First-principles data

crystal & symmetry & case & measured & theory & remark & result \\
\hline
Zr$_2$Ir$_5$Sn intermetallic & Pbam, No. 55 & - & - & r2SCAN & - & product of resistivity and electron mean free path along the least favourable axis 56.4 ×10⁻¹⁶ Ω m² \\
Ca$_3$TeS$_2$ & P$\bar{3}$m1, No. 164 & - & - & r2SCAN + spin-orbit coupling & - & relaxation-time-normalized electrical conductivity of the undoped crystal parallel to the a axis at 900 K 0.0026 ×10¹⁸ per Ω m s; σ$_c$/τ (undoped, 900 K) 0.0014 ×10¹⁸ per Ω m s \\
Sn$_2$ZnO$_3$ (tin zinc oxide) & P2$_1$/m, No. 11 & - & - & vdW-DF3-opt1 & - & theoretical energy band gap 0.8 eV \\
Ba$_3$Gd$_4$O$_9$ (barium gadolinium oxide) & R3, No. 146 & - & - & r2SCAN & - & avg. Bader charge (Ba) 1.53 e; avg. Bader charge (Gd) 2.07 e; avg. Bader charge (O) -1.43 e \\
MnRhCuSn & F-43m & - & - & r2SCAN & - & bare intraband plasma frequency ħω_p 6.23 eV; ħω of the lowest plasmon 13.95 eV; solar absorptance of an opaque sample 43 %; daylight transmittance of a 10 nm film 36 %; mean imaginary part of the interband dielectric function from 800 to 2500 nm 11 \\
NH4Sc(NH3)F4 & C2 & - & - & HSE06 & - & theoretical energy band gap 7.7 eV \\
BiAs$_3$ (bismuth arsenide) & R$\bar{3}$m, No. 166 & - & - & r2SCAN+rVV10 & - & optical absorption per unit volume of a small spherical particle in water between 400 and 700 nm 11 μm²/μm³; optical absorption per unit volume of a small spherical particle in water between 700 and 1350 nm 4.5 μm²/μm³ \\
BaPt$_2$Al$_5$ intermetallic & Immm, No. 71 & - & - & r2SCAN & - & CIE L* 78; CIELAB a* (+ red, − green) 5; CIE 1976 b* coordinate 5; C* 8 \\
CrB & Cmcm & - & bulk modulus 269 GPa (powder, X-ray diffraction under hydrostatic compression) & r2SCAN & - & incompressibility 284 GPa \\
Sr$_8$Rh$_3$IrO$_{16}$ (strontium rhodium iridium oxide) & I$\bar{4}$, No. 82 & - & - & r2SCAN & - & Rh 4d electron count per atom (filled states) 7.0; normalized first moment of the occupied Rh 4d projected density of states about E$_F$ -3.28 eV; Ir 5d electron count per atom (filled states) 6.4; normalized first moment of the occupied Ir 5d projected density of states about E$_F$ -4.50 eV; O 2p electron count per atom (filled states) 5.1; normalized first moment of the occupied O 2p projected density of states about E$_F$ -3.27 eV \\
Ca2AuGe2 & C2/m & - & - & r2SCAN & - & optical absorption per unit volume of a small spherical particle in water between 400 and 700 nm 12 μm²/μm³; optical absorption per unit volume of a small spherical particle in water between 700 and 1350 nm 6.4 μm²/μm³ \\
Ge(TeO$_3$)$_2$ & P2$_1$/c, No. 14 & absolute temperature 600 K & - & r2SCAN & - & upper cut-off frequency enclosing 50% of the integrated spectral thermal conductivity κ(ω) for 100 nm grains 56 cm⁻¹; upper cut-off frequency enclosing 90% of the integrated spectral thermal conductivity κ(ω) for 100 nm grains 143 cm⁻¹ \\
GaGeO$_3$ & P$\bar{3}$1m, No. 162 & temperature: 300 & - & Boltzmann equation in the hybrid HSE06 & - & average κ$_L$ at room temperature (HSE06, BTE) 25.89 W/(m K); HSE06-BTE phonon thermal conductivity at room temperature, minimised over all directions 20.26 W/(m K); max/min LTC anisotropy at room temperature (DFT-HSE06 + BTE) 1.42; HSE06 mean relative line width of the phonon modes at room temperature from the Peierls-Boltzmann equation 1.29 %; coherence fraction κ$_C$/κ$_L$ at room temperature (HSE06, BTE) 1.62 % \\
VCoIrGa intermetallic & F$\bar{4}$3m, No. 216 & - & - & r2SCAN & - & V local moment 0.42 μ_B; Co local moment 1.63 μ_B; Ir local moment 0.07 μ_B \\
Lu$_3$BC$_3$ & Cmcm, No. 63 & electron transport & - & HSE06 + spin-orbit coupling & - & (S²σ/τ)_max at room temperature 2.0 ×10¹⁰ W/(m K² s); (S²σ/τ)_max at T = 600 K 3.8 ×10¹⁰ W/(m K² s); (S²σ/τ)_max at T = 900 K 6.4 ×10¹⁰ W/(m K² s) \\
YLaSi2 & Pmc21 & - & - & WC & doubtful: it includes the strain energy of another functional's geometry & formation energy -0.8 eV per atom \\
Pb$_3$Ga$_3$SbSi$_2$O$_{14}$ & P321, No. 150 & - & - & r2SCAN & - & energy above the convex hull 0.0 meV atom⁻¹; cohesive energy 5.08 eV per atom; mass density 6.63 g/cm³; heat of formation with spin-orbit effects included -2.050 eV per atom \\
ScHf$_3$N$_4$Te$_2$ & P$\bar{3}$m1, No. 164 & - & - & r2SCAN & - & modulus of rigidity 62 GPa; Young's modulus E 159 GPa \\
TiGe6NbMoF24 & P-1 & - & - & r2SCAN+U+rVV10 & - & mass density 3.93 g/cm³; energy above the lowest-energy combination of other phases 20 meV atom⁻¹ \\
alpha-CuInSe$_2$ & - & dilute solid solution of aluminum & - & r2SCAN & it replaces In & enthalpy of solution at saturation 0.10 eV; solute relaxation volume -12.1 Å³ per solute atom \\
rock-salt CdO & - & F$_{O}$ defect, defect formation energy minimized over growth conditions & - & r2SCAN with HSE06 band edges & Its formation energy is below zero at every Fermi level, so either the crystal takes up this defect in bulk, or a competing phase that would limit it isn't listed & formation energy (charge +1, Fermi level at VBM) -1.89 eV; formation energy (charge 0, Fermi level at VBM) -0.99 eV \\
V$_7$W intermetallic & I4/mmm, No. 139 & - & - & PET-OMat-S (machine-learned potential) & - & formation energy 0.0 eV per atom \\
ordered InAs$_{0.875}$P$_{0.125}$ & F$\bar{4}$3m, No. 216 & Mg$_{In}$ defect, atomic position 16e: 0.62, 0.62, 0.62 & - & DD-RSH-CAM & - & (0/-) defect level above the top of the valence band 0.03 eV; (0/-) defect level below the bottom of the conduction band 0.56 eV \\
K$_2$Tl$_2$PtO$_6$ (potassium thallium platinum oxide) & C2/m, No. 12 & - & - & r2SCAN & - & electric field gradient V$_{zz}$ at K -3.55 ×10²¹ V/m²; EFG asymmetry parameter η at the K site 0.15; K quadrupolar coupling magnitude 5.17 MHz; max. NQR freq. (K) 2.60 MHz; electric field gradient V$_{zz}$ at Tl 22.1 ×10²¹ V/m²; EFG asymmetry parameter η at the Tl site 0.07 \\